DFT results

the Bethe-Salpeter equation (on r²SCAN's bands) run on perovskite-type NbRbO3 [Amm2, no. 38] finished: S1 exciton binding energy (BSE) = 0.448 eV, first bright exciton energy above S1 = 0.000 meV, E(first non-dark singlet) − E(S1) = 0.000 meV, total oscillator strength density of the lowest-lying bright exciton = 2.58 per nm³, f_osc (first bright exciton, optimal polarization) = 7.7 per nm³, energy of the lowest singlet exciton relative to the lowest triplet = 229.4 meV
an optimally tuned hybrid (PBE-based, with a spin-orbit correction) run on HgPbRb2Br6 [Fm-3m, no. 225] finished: computed difference between the minimum direct gap and the fundamental gap with the optimally tuned hybrid functional = 1.15 eV
r²SCAN run on Ti4InC2S [P-6m2] finished: theoretical density = 5.47 g cm⁻³, ΔE vs. competing phases = -2 meV per atom, atomization energy per atom = 6.03 eV atom⁻¹, total density of states (TDOS) at EF = 0.26 per eV per atom
r²SCAN run on ScPtZn2 [Fm-3m] finished: theoretical density = 10.10 g cm⁻³, ΔE vs. competing phases = 53 meV per atom, atomization energy per atom = 3.89 eV atom⁻¹, total density of states (TDOS) at EF = 0.32 per eV per atom
HSE06 run on PbSbO2I [C2/m, no. 12] finished: computed minimum direct band gap = 2.54 eV [experimental value: PbSbO2I (alloy, I4/mmm): band gap = 2.48 eV (UV/Vis diffuse reflectance)]
r²SCAN run on TlAg2Sr [Imma, no. 74] finished: ΔHf = -0.2 eV atom⁻¹
r²SCAN run on GaVO4 [Cmcm] finished: m_pol* (large hole polaron) = 3.364 m_0, hole Fröhlich coupling constant α = 2.85, hole Fröhlich polaron binding energy E_pol = 214.9 meV, mean longitudinal optical phonon energy ħω_LO = 73 meV, high-frequency dielectric constant ε∞ used in the polaron model = 4.14, zero-frequency permittivity ε(0) used in polaron modelling = 10.4
VASP and PySCF (embedded CASSCF) run on Cr³⁺:K2NaAlF6 (p = 8 GPa) finished: position of the ²E level = 2.440 eV, Stokes shift (4T2) = 0.272 eV, luminescence energy = 1.840 eV